Crystal	Symmetry	Case	Functional	Remark	Result	lab value
Ti2Fe	I4/mmm	+1% biaxial strain in the (110) plane	EAM (force field)	doubtful: it relaxed to a cell whose proportions differ from the given one's by over 8%	energy relative to the unstrained cell 2.294 meV/atom; mean in-plane stress, positive in tension 2.374 GPa	-
CsRb5Au2Br4	C2/m	-1% biaxial strain in the (001) plane	DFT-PBEsol	-	static dielectric constant 5.7	-
MgZn5S4Se2	P3m1	at 3 GPa	r²SCAN+D4	-	theoretical smallest direct gap 2.302 eV	-
Cu3GaAl2Se6(11-2) surface	C2	terminated by 3 Cu, with 3 Se, 3 Cu, 3 Se and Ga2Al beneath, from the bulk band edges	DFT-HSE06	-	surface ionization energy 5.69 eV	-
Mg3ZnS4	P-43m	-	DFT-PBEsol	-	volume 21.7 Å³ per atom	-
Hf4InC3	P6_3/mmc	-	DFT-r2SCAN	-	mean Bader charge (Hf) 1.86 e; mean Bader charge (In) -0.94 e; mean Bader charge (C) -2.16 e	-
CaHf3N4	P63/mmc	neutral Ca vacancy, 48-atom cell, from the pure elements	DFT-HSE06	doubtful: it includes the strain energy of another functional's geometry	formation energy 1.56 eV	-
CuGe12Si16P3	P1	-	r²SCAN shifted to the HSE06 gap	-	theoretical onset above band gap 0.49 eV; onset of direct absorption at 10 per μm 2.05 eV; direct absorption at 589 nm 11 per μm; efficiency of an ideal solar cell 0.5 μm thick by direct absorption 12.8 %	-
Heusler Rh2MnSn	Fm-3m	-	DFT-r2SCAN	-	colour CIELAB (L*) 72; colour CIELAB (a*) -2; colour CIELAB (b*) 5; colour CIELAB (C*) 6	-
melt-quenched amorphous Zn0.55In0.37Sn0.08O1.265	-	-	r²SCAN+rVV10	a learned potential made the glass; this method failed its lab check; its conductivities tend to be low	Allen-Feldman thermal conductivity at 300 K 0.774 W/(m K); thermal diffusivity at 300 K 0.299 mm²/s	-
a-HfO2–largely disordered Lu3Ca interface	-	-	DFT-r2SCAN	a learned potential made the glass	work function of the parted electrode 2.956 eV; unrelaxed work of separation 4.666 J/m²	-
Eu2SnS4	Pbam	-	r²SCAN+rVV10	-	volume 23.9 Å³ per atom	Eu2SnS4 (Pnma): volume = 26.41 Å³/atom (diffraction)
Sr2PdAu4Ga3	P-4m2	-	DFT-r2SCAN	-	mean Bader basin volume (Sr) 18.8 Å³; mean Bader basin volume (Pd) 21.1 Å³; mean Bader basin volume (Au) 26.2 Å³; mean Bader basin volume (Ga) 16.7 Å³	-
SrCaO4	C2	+3% biaxial strain in the (001) plane	DFT-r2SCAN	without LO-TO splitting	highest zone-center phonon 864 cm⁻¹	-
PtGeSe4	C2/m	at 300 K	r²SCAN+rVV10	-	lattice thermal conductivity (a) 2.6 W/(m K); lattice thermal conductivity (b) 21 W/(m K); lattice thermal conductivity (c) 21 W/(m K)	-
AgScSe2	P2_12_12_1	-	DFT-r2SCAN	-	gap slope with pressure -40.1 meV/GPa; theoretical gap slope with log volume 2.55 eV; theoretical least direct gap slope with log volume 2.55 eV; hydrostatic bulk modulus 63.6 GPa	-
La6GeP2Se3	C2/m	-	r²SCAN+rVV10	-	formation energy -1.98 eV per atom	-
HfZrO4	Pc	W_{Hf}-Si_{Hf} pair, an ordered alloy	DFT-HSE06	some electrons of Si_Hf–W_Hf(-6) may be the host's own; Si_Hf–W_Hf(-6) may not be converged; the host may rearrange around Si_Hf–W_Hf(-6)	metastable transition level above valence band (-5/-6) 5.16 eV; metastable transition level below conduction band (-5/-6) 0.43 eV	-
4H-SiC	P63mc	interstitial C next to interstitial O	DFT-HSE06	shallow levels aren't counted	highest stable charge 2 e; lowest stable charge -2 e	-
CrPoI	P-3m1	-	r²SCAN+rVV10	-	shear modulus 14 GPa; Young's modulus 37 GPa	-
TiAs	P-6m2	-2% biaxial strain in the (0001) plane	MACE-MPA-0 (machine-learned potential)	-	lowest optical phonon at the zone centre (negative if imaginary) 210.6 cm⁻¹	-
CdSb2Se4	C2/m	-	r²SCAN+rVV10	-	nearest neighbours (Sb–Se) 2.66 Å; nearest neighbours (Cd–Se) 2.80 Å	-
Sn5SiC4	Cm	-	DFT-r2SCAN	-	lattice constant a 10.43 Å; lattice constant b 3.540 Å; lattice constant c 9.899 Å; density 6.415 g/cm³; mean distance to the nearest neighbour 2.045 Å; β of the conventional cell 108.4 °	-
TaNb2Si2	P4/mbm	-	DFT-r2SCAN	-	states at the Fermi level 0.59 per eV per atom	-
LaMg3Ge2	C2/m	-	DFT-r2SCAN	-	electrons per atom (filled shells, Ge 4p) 3.7; band centre from the Fermi level (filled shells, Ge 4p) -2.87 eV	-
C13H13F2IN2	P-1	-	r²SCAN+rVV10	-	electrons per atom (filled shells, I 5p) 4.8; band centre from the valence band top (filled shells, I 5p) -1.91 eV; electrons per atom (filled shells, F 2p) 5.2; band centre from the valence band top (filled shells, F 2p) -6.59 eV	-
BaAu3Sb	Cmcm	-	r²SCAN+rVV10	-	interband ε2 (0.5 eV) 37; interband ε2 (0.75 eV) 47; interband ε2 (1 eV) 38; interband ε2 (1.25 eV) 38; interband ε2 (1.5 eV) 27; interband ε2 (2 eV) 18	-
KTl2Cu2F7	I4/mmm	-	DFT-r2SCAN	-	nearest neighbours (Cu–F) 1.91 Å; nearest neighbours (K–F) 2.81 Å; nearest neighbours (Tl–F) 2.86 Å	-
BaSrZnP2	Cmc2_1	-	HSE06+SOC	-	undoped conductivity over relaxation time (600 K) 1.6e-05 ×10¹⁸ per Ω m s; undoped conductivity over relaxation time (900 K) 0.0020 ×10¹⁸ per Ω m s	-
La4CuAu3	Pmm2	-	DFT-r2SCAN	-	colour CIELAB (L*) 81; colour CIELAB (a*) 0.00; colour CIELAB (b*) 18; colour CIELAB (C*) 18	-
Rb5LiO2Te	P4/mmm	N_{O} center	r²SCAN+rVV10 with HSE06 band edges	-	unpaired electrons (charge +1) 2; unpaired electrons (charge 0) 1	-
SrSnOTe	Pnma	-	r²SCAN+SOC	-	undoped Seebeck coefficient with scattering by density of states (600 K) 644 μV/K; undoped Seebeck coefficient with scattering by density of states (900 K) 474 μV/K	-